Computed values

DFT (PBEsol) gives AlNi in R-3m, rhombohedral a cell volume per atom of 12.2 Å³ per atom. In the lab, AlNi (Pm-3m) shows a volume of 11.96 Å³/atom (diffraction).